First-principles data

| formula | symmetry | system | theory | remark | result | measured |
|---|---|---|---|---|---|---|
| rhombohedral MnIn2SnO6 | R3 | T/K = 600 | r2SCAN+U | - | frequency below which heat is carried in 100 nm grains (50%) 74 cm-1; frequency below which heat is carried in 100 nm grains (90%) 181 cm-1 | - |
| rhombohedral NaLa6FeI12 | R-3 | - | HSE06 hybrid DFT | - | electronic permittivity 5.02; refractive index 2.24; birefringence 0.069; reflectance below the gap 0.147; electronic polarisability 112 Å³ per formula unit | - |
| C16H15NO5 | P21 | - | r2SCAN+rVV10 | - | field gradient Vzz (N) -7.15 ×10²¹ V/m²; field gradient's asymmetry (N) 0.20; quadrupole coupling size (N) 3.53 MHz; highest NQR line (N) 2.83 MHz | - |
| Zr2AuZn2 | P4/mbm | - | r2SCAN meta-GGA | - | mean Bader basin volume (Zr) 15.6 Å³; mean Bader basin volume (Au) 25.8 Å³; mean Bader basin volume (Zn) 16.6 Å³ | - |
| monoclinic iodine chloride (ICl) | P2_1/c | - | revPBE+D3 | - | volume 33.1 Å³/atom | volume = 35.72 Å³/atom (diffraction) |
| orthorhombic Ba2Lu2O5 | Ima2 | +1.5% biaxial strain parallel to (100) | DFT (PBEsol) | - | volume 17.7 Å³/atom | - |
| rhombohedral Pd3CuAu2In6 | R-3 | - | TM | - | density of states within about 0.4 eV of the Fermi level 0.410 states/eV per atom | - |
| orthorhombic InGaSSe | Pmn2_1 | (001)-plane biaxial strain: +2%, cell clamped out of plane | GLLB-SC | doubtful | electron effective mass 0.46 m_e | - |
| monoclinic InAlSnF6 | Cm | - | r2SCAN+rVV10 | - | electron effective mass 1.20 m_e | - |
| rhombohedral cadmium(II) oxide (CdO) | R3m | - | r2SCAN meta-GGA | - | rms displacement at 298 K (Cd, c) 0.135 Å; rms displacement at 298 K (Cd, perpendicular to c) 0.127 Å; rms displacement at 298 K (O, c) 0.133 Å; rms displacement at 298 K (O, perpendicular to c) 0.125 Å | - |
| CsCoS2 | C2/m | - | HSE06 hybrid DFT | - | calculated least direct gap 2.06 eV | - |
| monoclinic CsKPb2Bi2 | Cm | As substitutional on Bi, sublattice concentration 1/12 | HSEsol | - | density of states within about 0.4 eV of the Fermi level 0.076 states/eV per atom | - |
| orthorhombic Mn3Fe13 | Amm2 | - | r2SCAN meta-GGA | - | plasma frequency 3.64 eV; rms Fermi velocity 2.91 ×10⁵ m/s; resistivity times mean free path 13.7 ×10⁻¹⁶ Ω m²; lowest plasma frequency 3.45 eV; highest plasma frequency 3.86 eV; resistivity times mean free path along best axis 12.9 ×10⁻¹⁶ Ω m² | - |
| trigonal Ga2AlP3 | P3m1 | (0001)-plane biaxial strain: +2%, cell clamped out of plane | HSE06 hybrid DFT | - | calculated smallest direct gap 2.444 eV | - |
| monoclinic Ba6Se5S | C2/m | - | r2SCAN+rVV10 | - | volume 35.5 Å³/atom | - |
| La2Au3ZnGe4 | P-4m2 | - | r2SCAN meta-GGA | - | permittivity at 633 nm (ε1) 3.6; permittivity at 633 nm (ε2) 23 | - |